Computed values

Nb5CuSn3 (space group P63/mcm); r²SCAN; electrons per atom (filled shells, Sn 5p) 2.8; band centre from the Fermi level (filled shells, Sn 5p) -3.44 eV
orthorhombic CdCsErSe3 (space group Cmcm); r2SCAN+rVV10 (remark: 4f levels left out); energy above hull 0.0 meV/atom; density 5.88 g/cm³
tetragonal barium magnesium tungstate (space group P4/mmm), 67% unlike-species pairs, P4/mmm ordering; TM; volume 13 Å³/atom; vs expt.: Ba2MgWO6 (Fm-3m): volume 13.35 Å³/atom (diffraction)
Sr(001) on SrMoO4(001) (scheelite structure); r2SCAN+rVV10 (remark: this method failed its lab check); work of separation 0.86 J/m²; work of adhesion (at most twice the metal's surface energy) 0.84 J/m²; contact angle 0 degrees
Lu6WO12 (space group R-3), F on O's site, site 18f at 0.03 0.22 0.4; r2SCAN with HSE06 band edges; zero phonon line (hole capture at charge 0) 3.51 eV; relaxation energy (hole capture at charge 0) 0.90 eV; mean phonon energy (hole capture at charge 0) 75 meV; lower bound on the Huang Rhys factor (hole capture at charge 0) 11.9; classical barrier to nonradiative capture (hole capture at charge 0) 1.91 eV; emission peak if radiative (hole capture at charge 0) 2.62 eV
monoclinic Ca2MnN2 (space group C2/m); r²SCAN; theoretical least direct gap 0.49 eV
Hf2VS2Se4 (space group P-3m1), +1.6% uniaxial strain along [0001]; HSE06+D3(BJ); volume 22 Å³/atom
orthorhombic perovskite BTO; QSGW; theoretical smallest direct gap 5.076 eV; vs expt.: BaTiO3 (tetragonal, P4mm): smallest direct gap 3.05 eV (single crystal, 298 K, from k^2 extrapolation, optical absorption edge)
trigonal As2BaCu2Sr (space group P-3m1); HSE; lowest optical phonon at the zone centre (negative if imaginary) 77.84 cm⁻¹
hexagonal FeMn2 (space group P-62m); r²SCAN; mean Bader basin volume (Mn) 13.5 Å³; mean Bader basin volume (Fe) 14.8 Å³
hexagonal Sn3TeZr5 (space group P63/mcm); r²SCAN; field gradient Vzz (Sn) 9.53 ×10²¹ V/m²; field gradient's asymmetry (Sn) 0.41; field gradient Vzz (Te) 6.46 ×10²¹ V/m²; field gradient's asymmetry (Te) 0.00
tetragonal silver indium telluride (space group P-4m2); GW (G₀W₀@HSE06); theoretical least direct gap 0.95 eV; quasiparticle weight at valence top 0.76; quasiparticle weight at conduction bottom 0.78; theoretical band gap with spin-orbit coupling 0.76 eV; theoretical least direct gap with spin-orbit coupling 0.76 eV; vs expt.: AgInTe2 (I-42d): smallest direct gap 1.12 eV (300 K, absorption), band gap 0.96 eV